Measurements on Co2VO4 (spinel, Fd-3m) find a saturation moment per atom of 0.03 μB. DFT-r2SCAN gives Co2VO4 [R3m, rhombohedral] a magnetisation of 0.65 T, a size of the spin polarisation at Fermi level of 100 % and a lead of parallel spins over the best other order of -48 meV per magnetic atom. In the lab, Ca3Co2O6 (Ca3Co2O6-type chain structure, R-3c) shows a saturation moment per atom of 0.4364 μB (magnetization). r²SCAN+U gives Ca3Co2O6 [C2/c, monoclinic] (remark: the magnetic order is undecided) a magnetisation of 0.38 T.